formula; symmetry; system; lab value; method; remark; result
monoclinic SrAg3Bi2; C2/m; -; -; r2SCAN+rVV10; -; "free-carrier plasma energy without interband screening 2.78 eV; smallest eigenvalue of the unscreened plasma frequency tensor 1.81 eV; lowest plasmon frequency 10.64 eV; solar absorptance α_s (opaque) 49 %; light transmittance τ_v of a 10 nm layer 22 %; width of the energy range where the principal components of Re ε differ in sign 0.00 eV"
orthorhombic BaY2Se4; Pnma; 300 K; -; r2SCAN+rVV10; -; "median mean free path Λ of thermal energy carriers 24 nm; median group velocity of heat-carrying phonons 2.0 km/s; median heat-carrier lifetime 11 ps"
ε-MoO3; -; 300 K; -; r2SCAN+rVV10; -; "phonon frequency below which 50% of the heat is carried 86 cm-1; phonon frequency below which 90% of the heat is carried 392 cm-1"
orthorhombic Cu2Ag4Au5; Pbam; -; -; DFT (r2SCAN); -; "number of 3d electrons per copper atom in filled states 9.8; centroid of the occupied Cu 3d PDOS (E_F = 0) -2.43 eV; number of 4d electrons per silver atom in filled states 9.9; centroid of the occupied Ag 4d PDOS (E_F = 0) -4.61 eV; number of 5d electrons per gold atom in filled states 9.8; centroid of the occupied Au 5d PDOS (E_F = 0) -4.48 eV"
orthorhombic SrMg5Ir2; Immm; -; -; DFT (r2SCAN); -; "second-order elastic constant C44 15.7 GPa; second-order elastic constant C55 32.6 GPa; second-order elastic constant C66 43.5 GPa"
4H-SiC; -; molybdenum incorporated on the silicon sublattice (Mo_{Si}), at (0, 0, 0), Wyckoff 2a; -; r2SCAN with HSE06 band edges; -; photoluminescence linewidth at room temperature for recombination of a conduction-band electron with the defect in charge state +1 0.40 eV
Ga2Sn2S5; Pna21; -; a = 12.41, b = 6.22, c = 10.88 Å (diffraction, on the paper's own axes); r2SCAN+rVV10; -; "unit cell dimension a 12.406 Å; unit-cell parameter b 6.248 Å; c 10.877 Å"
defect chalcopyrite CoGa2S4; -; -; -; DFT (r2SCAN); -; conduction-band effective mass 2.70 m0
SrMgAuGe2; I-4m2; -; -; DFT (r2SCAN); -; "intraband plasma frequency 4.55 eV; rms electron group velocity at E_F 8.91 ×10⁵ m/s; interconnect figure of merit ρλ 21.6 ×10⁻¹⁶ Ω m²; ω_p,min 4.54 eV; ω_p,max 4.56 eV; ρλ product along the best axis 21.4 ×10⁻¹⁶ Ω m²"
Ba3CaU2S9; P-3m1; -; -; r2SCAN+rVV10 shifted to the HSE06 gap; -; "theoretical E_onset − E_g 0.23 eV; E_onset (direct absorption, α = 10/μm) 2.49 eV; optical absorption coefficient for vertical transitions at a wavelength of 589 nm 0.00 per μm; ideal solar cell efficiency for a 0.5 μm thick absorber with direct absorption only 14.3 %"
AgSnVO5; C2/c; electrons; -; HSE06+SOC; -; "peak relaxation-time-normalized power factor at room temperature 4.7 ×10¹⁰ W/(m K² s); peak relaxation-time-normalized power factor at 600 K 13 ×10¹⁰ W/(m K² s); peak relaxation-time-normalized power factor at 900 K 20 ×10¹⁰ W/(m K² s)"
tetragonal CdS; P42/mnm; -2.4% axial strain in the [110] direction; -; DFT (PBEsol); -; lowest zone-centre optic mode frequency (negative when imaginary) 14.22 cm-1
monoclinic C12H14AgF6N6P; C2/c; -; -; r2SCAN+rVV10; -; "E_hull 222 meV atom⁻¹; cohesive energy E_c 4.68 eV/atom; volumetric mass density 2.21 g/cm3"
monoclinic Zr8O3N2; C2/m; -; -; r2SCAN, with independent particles; -; "imaginary part of the film's refractive index at 365 nm 2.32; film n at 365 nm 2.53"
ZrCuSiP; P4/nmm; (112) surface, ending in P over Zr; -; DFT (r2SCAN); -; mean of the two principal surface stresses (tension positive) 2.3 N/m
trigonal ordered Sr2Ag2As0.5P0.5Bi; P3m1; superlattice with 1/1 periodicity; -; PET-MAD-S 1.6 (machine-learned potential); -; bulk modulus B 44 GPa
Na2LiInI4; Cmcm; -; -; r2SCAN+rVV10; -; "number of 5s electrons per indium atom in filled states 2.0; indium 5s band centre (filled states only, valence band top at zero) -2.53 eV; number of 5p electrons per indium atom in filled states 0.9; number of 5p electrons per iodine atom in filled states 5.6; iodine 5p band centre (filled states only, valence band top at zero) -1.63 eV"
Hf2TaAlC4; Pmmm; -; -; SevenNet-l3i5 (machine-learned potential); without LO-TO splitting; highest-frequency Γ mode without LO–TO splitting 726 cm-1
Sr3YAl8; R3m; -; -; DFT (r2SCAN); -; DOS at the Fermi level 0.41 per eV per atom
TlMnSbCl6; P312; -; -; r2SCAN+U+rVV10; -; "abs(C_Q) for Cl 16.7 MHz; highest nuclear quadrupole resonance frequency of chlorine 9.44 MHz"
C7H3NO6U; P212121; -; -; r2SCAN+rVV10; -; splitting of the top two valence bands 0.00 eV
monoclinic AgAu5; Cm; -; -; DFT (r2SCAN); -; "silver 4d density of states at the Fermi energy per eV per silver atom 0.043; gold 5d density of states at the Fermi energy per eV per gold atom 0.085"
triclinic La4CoMn3O12; P-1; -; -; r2SCAN+U; -; "mean Bader charge on lanthanum atoms 2.16 e; mean Bader charge on cobalt atoms 1.42 e; mean Bader charge on manganese atoms 1.86 e; mean Bader charge on oxygen atoms -1.30 e"
CaLa2B10O19; C2; -; density 3.665 g/cm³ (single crystal); DFT (r2SCAN); -; "E_hull 0.0 meV atom⁻¹; cohesive energy E_c 6.86 eV/atom; volumetric mass density 3.66 g/cm3"